{"compound": "ZnRh2Ba2", "space_group": "R-3m", "system": "(0001) biaxial strain, ε = -0.8%", "method": "HSE06", "D(E) averaged from about 0.2 eV below to about 0.2 eV above EF [states/eV per atom]": 0.423, "elastic strain energy [meV/atom]": 1.694, "average in-plane stress (σxx + σyy)/2 (tensile > 0) [GPa]": -1.095}
{"compound": "Nb0.25Ta0.75As", "space_group": "I4_1md", "system": "random solid solution", "method": "r2SCAN", "alloy formation energy relative to the end members [meV/atom]": -1.1, "mixing enthalpy interaction parameter [eV per shared site]": -0.012, "crystallographic density Dx [g/cm^3]": 11.16, "deviation from Vegard's law, (V − V_Vegard)/V_Vegard [%]": 0.0}
{"compound": "Li3FeO4", "space_group": "P2/c", "method": "r2SCAN+U", "elastic tensor component C44 [GPa]": 82.3, "elastic tensor component C55 [GPa]": 75.7, "elastic tensor component C66 [GPa]": 65.3, "elastic tensor component C15 [GPa]": 21.1, "elastic tensor component C25 [GPa]": -17.1, "elastic tensor component C35 [GPa]": -7.8}
{"compound": "InMg2", "space_group": "P-62m", "method": "r2SCAN", "theoretical energy band gap [eV]": 0.00, "experimental value": "band gap 0 eV (a metal, no gap)"}
{"compound": "magnesium sulphide", "space_group": "Pmmn", "system": "neutral S vacancy (site 1 of 2), S-rich limit, 72-atom supercell", "method": "r2SCAN", "E_form [eV]": 4.79}
{"compound": "Ta3Ti on amorphous HfO2", "method": "r2SCAN", "remark": "a learned potential made the glass", "work function of the separated electrode [eV]": 3.74, "work per unit area to separate the interface without relaxation [J m-2]": 3.64}
{"compound": "KNd(SO4)2·H2O", "space_group": "P21/c", "system": "N on O's site, site 4e at 0.3 0.54 0.53, in the growth that favours it most", "method": "r2SCAN with HSE06 band edges", "defect formation enthalpy with the Fermi energy at midgap [eV]": 3.13}
{"compound": "6H-Ru2NiBa3O9", "method": "r2SCAN+U", "dν/dP of the highest-wavenumber mode [cm-1/GPa]": 6.3, "−∂ln ν/∂ln V for the topmost phonon mode": 1.02, "minimum phonon Gruneisen parameter with a low-frequency cutoff of 50 cm-1": -0.5, "B [GPa]": 122}
{"compound": "Sc4As3Te", "space_group": "Cmmm", "method": "r2SCAN", "DOS(EF) [per eV per atom]": 0.27}
{"compound": "hexagonal cadmium sulphide", "system": "uniaxial strain ∥ [0001]: +2%", "method": "r2SCAN", "static k value": 9.0, "experimental value": "unstrained CdS (hexagonal, P63mc): static permittivity 8.9 (single crystal)"}
{"compound": "Ca2AgBr5", "space_group": "C2/c", "method": "M06-SX", "theoretical energy band gap [eV]": 3.80}
{"compound": "K2Ca6Si4O15", "space_group": "P2/c", "system": "Si vacancy, site 4g at 0.22 0.21 0.24", "method": "HSE06", "ε(+/0) − Ev [eV]": 1.71, "Ec − ε(+/0) [eV]": 4.95, "ε(0/2-) − Ev [eV]": 2.91, "Ec − ε(0/2-) [eV]": 3.75, "ε(2-/4-) − Ev [eV]": 3.51, "Ec − ε(2-/4-) [eV]": 3.14}
{"compound": "Ag4GeO5", "space_group": "I4", "method": "r2SCAN", "average Bader charge of Ag [e]": 0.79, "average Bader charge of Ge [e]": 2.42, "average Bader charge of O [e]": -1.11}
{"compound": "ZnLa3O", "space_group": "Pm-3m", "system": "on the lattice of MgLa3O", "method": "vdW-DF2", "lowest zone-center optical phonon frequency (negative if imaginary) [cm-1]": 77.03}
{"compound": "90.5Ta2O5–9.5GeO2 glass (mol%)", "method": "r2SCAN+rVV10", "remark": "a learned potential made the glass", "mass density ρm [g/cm^3]": 7.18}
{"compound": "Cs2PbC2O6", "space_group": "R-3m", "method": "r2SCAN + spin-orbit coupling", "VB spin splitting [meV]": 0.00, "valence-band linear Rashba/Dresselhaus spin-splitting coefficient [eV Å]": 0.00, "spin splitting ΔCB [meV]": 0.00, "k-linear conduction-band spin-splitting coefficient [eV Å]": 0.00}
{"compound": "MoWSe4", "space_group": "P-6m2", "method": "HSE06", "high-frequency relative permittivity": 11.9, "n": 3.45, "optical birefringence": 1.340, "sub-gap reflectivity R": 0.304, "clamped-ion polarisability [Å³ per formula unit]": 23.2}
{"compound": "Sn4GaIn4", "space_group": "P2/m", "method": "r2SCAN", "ρλ along the worst axis [×10⁻¹⁶ Ω m²]": 10.8}
{"compound": "Y6P2Se3S", "space_group": "C2/m", "method": "r2SCAN", "Y 4d partial density of states at the Fermi level per eV per Y atom": 0.51, "P 3p partial density of states at the Fermi level per eV per P atom": 0.060, "Se 4p partial density of states at the Fermi level per eV per Se atom": 0.068, "S 3p partial density of states at the Fermi level per eV per S atom": 0.039}
{"compound": "ZnHg2S3", "space_group": "Cmc2_1", "method": "r2SCAN", "electron effective mass along the a axis [mₑ]": 0.093, "me*[010] [mₑ]": 0.094, "c-axis electron effective mass [mₑ]": 0.095}
{"compound": "VNiF4", "space_group": "P-42_1m", "method": "r2SCAN+U", "mean atomic volume [A^3/atom]": 11.8}
{"compound": "SnRbTe3(100)", "space_group": "P-1", "method": "RPBE", "remark": "relaxed again to a b axis 15% longer than its try's", "hydrogen adsorption energy calculated with the RPBE functional [eV]": 0.68}
{"compound": "BaSb2S4", "space_group": "P2_1/c", "method": "HSE06", "high-frequency relative permittivity": 7.37, "n": 2.72, "optical birefringence": 0.380, "sub-gap reflectivity R": 0.213, "clamped-ion polarisability [Å³ per formula unit]": 30.1}
{"compound": "In9Pt13", "space_group": "C2/m", "method": "r2SCAN", "number of electrons in occupied 5d states per Pt atom": 9.1, "occupied Pt 5d band center relative to the Fermi level [eV]": -3.24, "number of electrons in occupied 5s states per In atom": 1.1, "occupied In 5s band center relative to the Fermi level [eV]": -6.54, "number of electrons in occupied 5p states per In atom": 2.0, "occupied In 5p band center relative to the Fermi level [eV]": -4.29}
{"compound": "BiInWO6", "space_group": "P-31c", "method": "r2SCAN", "B/G ratio": 2.35, "longitudinal speed of sound [km/s]": 5.14, "shear wave velocity [km/s]": 2.68, "Debye-averaged speed of sound [km/s]": 3.00, "θD [K]": 374, "minimum lattice thermal conductivity [W/mK]": 1.0}
{"compound": "ScAgIn", "space_group": "P-6m2", "method": "r2SCAN", "mean atomic volume [A^3/atom]": 20.8}
{"compound": "AuSb2S2", "space_group": "P2_1/m", "method": "r2SCAN+rVV10", "shear modulus μ [GPa]": 8.9, "Young's modulus of elasticity [GPa]": 23.4, "Poisson ratio": 0.31, "crystallographic density Dx [g/cm^3]": 6.43}
{"compound": "C7H3NF2", "space_group": "P-1", "method": "r2SCAN+rVV10", "electron effective mass mn* (density of states) [mₑ]": 6.3, "effective density of states at the conduction band edge at 300 K [cm^-3]": 3.9e+20, "energy separation to the next conduction band [eV]": 0.12, "hole mass [mₑ]": 5.9, "hole density-of-states effective mass [mₑ]": 8.4, "effective density of states in the valence band at 300 K [cm^-3]": 6.1e+20}
{"compound": "Rh4CaSi2", "space_group": "P4_2/mnm", "method": "r2SCAN", "ε″ (interband, 3 eV)": 13, "ε″ (interband, 5 eV)": 5.0}
{"compound": "Au3SbS3", "space_group": "R3c", "system": "at a temperature of 600 K", "method": "r2SCAN", "heat-carrier mean free path (median) [nm]": 11, "median speed of heat-carrying phonons [km/s]": 1.1, "median relaxation time of heat-carrying phonons [ps]": 8.4}
{"compound": "NiBiLiF6", "space_group": "P4_2nm", "method": "r2SCAN+U", "theoretical Eg (direct) [eV]": 4.76, "bandgap calculated with spin–orbit coupling (SOC) [eV]": 4.17}
{"compound": "tetragonal perovskite TiSnO3", "space_group": "P4mm", "method": "r2SCAN+rVV10", "B0 [GPa]": 85, "experimental value": "TiSnO3 (R-3): bulk modulus 23 GPa (synchrotron powder diffraction in a diamond anvil cell to 19 GPa)"}